According to PBEsol+DMFT, Ni7Cu5 (Pmm2) has an electronic heat capacity coefficient γ of 94.84 mJ/(mol K²).
According to r2SCAN+rVV10, amorphous Zn42Sn31Ga22In5 oxide (remark: a learned potential made the glass) has a vibrational entropy at 300 K of 2.55 k_B per atom and a zero-point energy of 64.6 meV/atom.
According to PBEsol+DMFT, Mo₂CrS₂Se₄ (P3m1, trigonal) (remark: not the ground state) has an electronic heat capacity coefficient γ of 6.453 mJ/(mol K²).
At the r2SCAN+rVV10 level, BaGa₂Te₂S₂ (Cccm, orthorhombic) shows a vibrational entropy (50 K) of 46.9 J/(mol K), a vibrational entropy (100 K) of 111.3 J/(mol K), a vibrational entropy (200 K) of 206.5 J/(mol K), a vibrational entropy (298 K) of 270.2 J/(mol K), a vibrational entropy (600 K) of 388.5 J/(mol K) and a vibrational entropy (1000 K) of 476.7 J/(mol K).
At the r2SCAN+rVV10 level, CuSbAs₂ (I4̄2d, tetragonal) shows an isochoric heat capacity (50 K) of 34.4 J/(mol K), an isochoric heat capacity (100 K) of 67.2 J/(mol K), an isochoric heat capacity (200 K) of 89.2 J/(mol K), an isochoric heat capacity (298 K) of 94.8 J/(mol K), an isochoric heat capacity (600 K) of 98.4 J/(mol K) and an isochoric heat capacity (1000 K) of 99.2 J/(mol K).
At the r²SCAN level, Mg₄Co₂In₅ (P2/m, monoclinic) shows an energy above hull of 98 meV/atom, a cohesive energy of 2.58 eV/atom, a states at Fermi level of 0.41 per eV per atom, an unenhanced Sommerfeld coefficient of 10.6 mJ/(mol K²) and a density of 5.88 g/cm³.
At the PBEsol+DMFT level, WVGe₂Si₂ (Cm, monoclinic) shows an electronic heat capacity coefficient γ of 5.742 mJ/(mol K²).
According to PBEsol+DMFT, anti-rutile dititanium nitride (Ti2N) has an electronic heat capacity coefficient γ of 4.242 mJ/(mol K²).
According to PBEsol+DMFT, Hf₄RuCo (P4/mmm, tetragonal) has an electronic heat capacity coefficient γ of 16.866 mJ/(mol K²).
At the PBEsol+DMFT level, Ti₅Co₄Al (P4/mmm, tetragonal) (-2% biaxial strain in the (110) plane) shows an electronic heat capacity coefficient γ of 49.67 mJ/(mol K²).
At the PET-OMAD-S (machine-learned potential) level, titanium(IV) oxide-B (TiO2) shows a lowest optical phonon at the zone centre (negative if imaginary) of 115.2 cm⁻¹, a mean linear thermal expansion coefficient at 300 K of 3.963 10⁻⁶/K, a mean Grüneisen parameter at 300 K of 0.836, a heat capacity at constant pressure at 300 K of 56.31 J/(mol K) and an entropy at 298.15 K of 52.02 J/(mol K). As measured, TiO2 (P42/mnm) has a linear thermal expansion coefficient of 7.5 10⁻⁶/K (polycrystal, 293 K). As measured, TiO2 (rutile, P42/mnm) has a Grüneisen parameter of 1.65 (293 K), a heat capacity of 55.02 J/(mol K) (298 K) and a standard entropy of 50.6 J/(mol K) (298 K).
At the PET-OMAD-S (machine-learned potential) level, Ni₂CuAl (Pmmm, orthorhombic) shows a lowest optical phonon at the zone centre (negative if imaginary) of 182.6 cm⁻¹, a mean linear thermal expansion coefficient at 300 K of 12.16 10⁻⁶/K, a mean Grüneisen parameter at 300 K of 1.880, a heat capacity at constant pressure at 300 K of 92.12 J/(mol K) and an entropy at 298.15 K of 106.28 J/(mol K).
According to r2SCAN+rVV10, amorphous C58H32B10 at 2.536 g/cm³ (remark: a learned potential made the glass; the glass is under strong stress) has a vibrational entropy at 300 K of 0.455 k_B per atom and a zero-point energy of 217 meV/atom.
At the r²SCAN level, YFe6Sn6 (Immm) shows an energy above hull of 70 meV/atom, a cohesive energy of 4.05 eV/atom, a states at Fermi level of 0.38 per eV per atom, an unenhanced Sommerfeld coefficient of 11.6 mJ/(mol K²), a density of 8.29 g/cm³ and a formation energy with spin-orbit coupling of -0.077 eV/atom.
At the r²SCAN level, non-crystalline Ni-W (30 at.% W, balance Ni) (remark: a learned potential made the glass; some cells are partly ordered) shows a vibrational entropy at 300 K of 3.85 k_B per atom and a zero-point energy of 34.1 meV/atom.
At the PBEsol+DMFT level, the (110) surface plane of IrRhZnAl (F4̄3m, cubic) (6.3 Å film) shows an electronic heat capacity coefficient γ of 6.276 mJ/(mol K²).
According to r2SCAN, harmonic, Ti₃WN₆ (Cmc2₁, orthorhombic) has a ratio of the lowest phonon gap's upper edge to its lower (1 if there is no gap) by r2SCAN of 1.01, a zero-point energy by r2SCAN of 78.0 meV per atom and a vibrational entropy at 298 K by r2SCAN of 164 J/(mol K).
According to r²SCAN, Pt₂Ga (Fm3̄m, cubic) has an energy above hull of 14 meV/atom, a cohesive energy of 5.30 eV/atom, a states at Fermi level of 0.34 per eV per atom, an unenhanced Sommerfeld coefficient of 2.40 mJ/(mol K²), a density of 15.53 g/cm³ and a formation energy with spin-orbit coupling of -0.516 eV/atom.
At the r²SCAN level, CaIr(BO₃)₂ (R3̄, rhombohedral) shows a vibrational entropy (50 K) of 8 J/(mol K), a vibrational entropy (100 K) of 33 J/(mol K), a vibrational entropy (200 K) of 93 J/(mol K), a vibrational entropy (298 K) of 148 J/(mol K), a vibrational entropy (600 K) of 278 J/(mol K) and a vibrational entropy (1000 K) of 392 J/(mol K).
According to r²SCAN, iridium dinitride (IrN2) (P2₁/c, monoclinic) has an isochoric heat capacity (50 K) of 3.6 J/(mol K), an isochoric heat capacity (100 K) of 13.8 J/(mol K), an isochoric heat capacity (200 K) of 30.6 J/(mol K), an isochoric heat capacity (298 K) of 44.7 J/(mol K), an isochoric heat capacity (600 K) of 64.2 J/(mol K) and an isochoric heat capacity (1000 K) of 70.5 J/(mol K).
According to PBEsol+DMFT, Al₃VC₂P₂ (P3̄m1, trigonal) has an electronic heat capacity coefficient γ of 8.912 mJ/(mol K²).
At the r²SCAN level, Zr₃NbN (Pm3̄m, cubic) shows an energy above hull of 78 meV/atom, a cohesive energy of 6.41 eV/atom, a states at Fermi level of 0.57 per eV per atom, an unenhanced Sommerfeld coefficient of 6.75 mJ/(mol K²) and a density of 6.95 g/cm³.
According to PET-OMAD-S (machine-learned potential), VMo₂ (I4/mmm, tetragonal) has a lowest optical phonon at the zone centre (negative if imaginary) of 202.3 cm⁻¹, a mean linear thermal expansion coefficient at 300 K of 5.493 10⁻⁶/K, a thermal expansion coefficient across the c axis at 300 K of 4.928 10⁻⁶/K, a thermal expansion coefficient along the c axis at 300 K of 6.623 10⁻⁶/K, a mean Grüneisen parameter at 300 K of 1.458 and a heat capacity at constant pressure at 300 K of 69.00 J/(mol K).
According to r²SCAN, Zr₆ZnO (P1̄, triclinic) has an energy above hull of 80 meV/atom, a cohesive energy of 5.57 eV/atom, a states at Fermi level of 0.61 per eV per atom, an unenhanced Sommerfeld coefficient of 11.52 mJ/(mol K²) and a density of 6.67 g/cm³.
At the PBEsol+DMFT level, NbSi (Pm3̄m, cubic) shows an electronic heat capacity coefficient γ of 3.716 mJ/(mol K²).
At the PBEsol+DMFT level, NbSn₂S₃Se₃ (R3, rhombohedral) (at 4 GPa) shows an electronic heat capacity coefficient γ of 4.905 mJ/(mol K²).
At the r²SCAN level, HfTi₂As₂ (P4/mbm, tetragonal) shows an energy above hull of 106 meV/atom, a cohesive energy of 5.23 eV/atom, a states at Fermi level of 0.44 per eV per atom, an unenhanced Sommerfeld coefficient of 5.20 mJ/(mol K²), a density of 8.34 g/cm³ and a formation energy with spin-orbit coupling of -0.936 eV/atom.
According to r²SCAN, FeNi₅Pt₂ (Pbam, orthorhombic) has an energy above hull of 2 meV/atom, a cohesive energy of 5.08 eV/atom, a states at Fermi level of 0.71 per eV per atom, an unenhanced Sommerfeld coefficient of 13.36 mJ/(mol K²), a density of 12.73 g/cm³ and a formation energy with spin-orbit coupling of -0.160 eV/atom.
According to PBEsol+DMFT, LiCo₂SbSe₄ (I4̄2m, tetragonal) (-0.5% biaxial strain in the (001) plane) has an electronic heat capacity coefficient γ of 40.344 mJ/(mol K²).
At the r²SCAN level, PuRhH3 (Pm-3m) shows an energy above hull of 14 meV/atom, a cohesive energy of 3.64 eV/atom, a states at Fermi level of 0.69 per eV per atom, an unenhanced Sommerfeld coefficient of 8.15 mJ/(mol K²), a density of 11.35 g/cm³ and a formation energy with spin-orbit coupling of -0.485 eV/atom.
At the r2SCAN+rVV10 level, Pd3AuBi6Sb2 (R-3) shows an energy above hull of 26 meV/atom, a cohesive energy of 3.35 eV/atom, a states at Fermi level of 0.39 per eV per atom, an unenhanced Sommerfeld coefficient of 11.0 mJ/(mol K²), a density of 10.99 g/cm³ and a formation energy with spin-orbit coupling of -0.158 eV/atom.
At the r²SCAN level, InPO4 (I41/amd) shows a vibrational entropy (50 K) of 4.8 J/(mol K), a vibrational entropy (100 K) of 22.8 J/(mol K), a vibrational entropy (200 K) of 64.2 J/(mol K), a vibrational entropy (298 K) of 99.6 J/(mol K), a vibrational entropy (600 K) of 181.2 J/(mol K) and a vibrational entropy (1000 K) of 250.8 J/(mol K).